Computed values

AgCu2PS4 [I-42m] by r2SCAN => bulk modulus B 78 GPa
Ba2Ti2O5 [P4/mmm] by r2SCAN => bulk modulus B 132 GPa
Sr2CaPN [P4/mmm] by r2SCAN => bulk modulus B 58 GPa
HfWC2 [P6_3/mmc] by r2SCAN => bulk modulus B 322 GPa
Ta2Nb5 [I4/mmm] by PBEsol => bulk modulus B 190 GPa
YTaO4 [Cmc2_1] by HSE06 => bulk modulus B 116 GPa
Ba2In2O5 [P4/mmm] by PBEsol => bulk modulus B 105 GPa
Mg9InAl2 [P4/mmm] by r2SCAN => bulk modulus B 47 GPa
BaRhNiGa2 [I-4m2] by HSE06 => bulk modulus B 55 GPa
Na2TlInBr4 [P2/m] by N12 => bulk modulus B 19 GPa
Mg2Zn3SSe4 [R3m] by PBE0 => bulk modulus B 58 GPa
rhombohedral Zn2GeO4 by r2SCAN => bulk modulus B 122 GPa; vs experiment: bulk modulus = 117.8 GPa (powder, 295 K, synchrotron X-ray diffraction in a diamond anvil cell)
LaCu5 [F-43m] by r2SCAN => bulk modulus B 106 GPa
Ti6CP2 [C2/m] by r2SCAN => bulk modulus B 165 GPa
Dy [R-3m] by r2SCAN => bulk modulus B 41 GPa; vs experiment: Dy (P63/mmc): bulk modulus = 40.1 GPa (300 K)
Ho3Rh3Ga8 [Immm] by r2SCAN => bulk modulus B 107 GPa
Sr2Sc2O5 [C2/m] by SevenNet-0 (machine-learned potential) => bulk modulus B 77 GPa
Hf2AgZn2 [P4/mbm] by PBEsol => bulk modulus B 128 GPa
KB21H18 [P6_3/m] by r2SCAN => bulk modulus B 9 GPa
Mn3RhAs4 [P2/m] by r2SCAN => bulk modulus B 90 GPa
Fe6AlGa [Pmmm], 3 + 3 superlattice by PET-OMat-S (machine-learned potential) => bulk modulus B 117 GPa
NaZr3Te6 [P-3m1] by r²SCAN+rVV10 => bulk modulus B 33 GPa
Rb2Mn3S4 [Ibam] by r²SCAN+rVV10 => bulk modulus B 32 GPa
Y4IrAg3 [R-3m] by r2SCAN => bulk modulus B 84 GPa
YPt2Ge2 [P4/nmm] by PET-OMat-S (machine-learned potential) (remark: doubtful: it relaxed to a cell whose proportions differ from the given one's by over 8%) => bulk modulus B 126 GPa
SrLaIr [Pnma] by r2SCAN => bulk modulus B 45 GPa
Au3AlO4 [P-1] by r2SCAN => bulk modulus B 143 GPa
B27 FeB by LDA => bulk modulus B 342 GPa; vs experiment: bulk modulus = 248 GPa (powder, X-ray diffraction in a diamond anvil cell to 24 GPa)
Mn6Si2B [P-62m] by r2SCAN => bulk modulus B 133 GPa
LaMn2 [Fd-3m] by r2SCAN (remark: not the ground state) => bulk modulus B 40 GPa
NbVC2 [Pmmm], 3 + 3 superlattice by PBEsol => bulk modulus B 318 GPa
C16H18CuN4O12 [P-1] by r²SCAN+rVV10 => bulk modulus B 27 GPa